First-principles data

DFT (r2SCAN) run on tetragonal Al2CuMnRh2Ti2 (space group P-4m2) finished: mean atomic volume = 13 Å3/atom
PBEsol+SOC run on hexagonal P4ReTaW2 (space group P-6m2) finished: density of states N(E) averaged over approximately E_F ± 0.2 eV = 0.468 states/eV per atom
DFT (r2SCAN) run on orthorhombic Ga6Ru5Sc (space group Immm) finished: DOS at E_F = 0.43 per eV per atom
DFT (LDA) run on monoclinic Cl4HgTi2 (space group C2/m), under 2 GPa pressure finished: mean atomic volume = 21 Å3/atom
DFT (r2SCAN) run on calcite-type gallium orthoborate finished: cell parameter a = 4.576 Å, c = 14.205 Å [experimental value: a = 4.566, c = 14.176 Å (single crystal, 100 K, single-crystal X-ray diffraction)]
DFT (PBEsol) run on Y6AlSb2 (space group P-62m), (10-10) surface, 21.2 Å film finished: surface formation energy = 1.0 J/m2
r2SCAN+U run on InCrO3 (space group Pnma) finished: bulk modulus B_0 = 213 GPa
DFT (r2SCAN) run on Ga2Al2GeO8 (space group C2/m), at 300 K finished: 3rd-order/2nd-order force ratio in percent for thermal displacements with classical statistics = 13, percentage share of four-phonon interactions in the scattering of heat-conducting phonons = 5, 100 × κ_C/(κ_P + κ_C) = 3
DFT (r2SCAN) run on gamma-titanium monoaluminide finished: bulk modulus B_0 = 115 GPa [experimental value: TiAl (γ, P4/mmm): bulk modulus = 111 GPa]
DFT (r2SCAN) run on monoclinic C5Ca4Ni2Ru(201) surface (space group C2/m) finished: surface formation energy = 1.1 J/m2
r2SCAN + spin-orbit coupling run on monoclinic AlCu2InS2Se2 (space group C2) (remark: The undoped crystal's own electrons and holes change the coefficient by 10 μV/K or more up to 10¹⁸ per cm³ at 900 K, and the second set's often at heavier doping and lower temperature too. Those values hang on the gap, and on giving electrons and holes the same relaxation time. r2SCAN usually makes a gap too narrow. HSE06 gives these bands a gap of 1.71 eV) finished: largest principal value of the undoped σ/τ tensor at 600 K = 0.0010 ×10¹⁸ per Ω m s, largest principal value of the undoped σ/τ tensor at 900 K = 0.038 ×10¹⁸ per Ω m s, σ_2/τ (undoped, 600 K) = 0.00094 ×10¹⁸ per Ω m s, σ_2/τ (undoped, 900 K) = 0.035 ×10¹⁸ per Ω m s, smallest eigenvalue of the σ/τ tensor at zero doping and 600 K = 0.00089 ×10¹⁸ per Ω m s, smallest eigenvalue of the σ/τ tensor at zero doping and 900 K = 0.033 ×10¹⁸ per Ω m s
DFT (r2SCAN) run on orthorhombic SbSc6Te2 (space group Pnma) finished: Bader partial charge averaged over Sb sites = -2.28 e, Bader partial charge averaged over Te sites = -1.69 e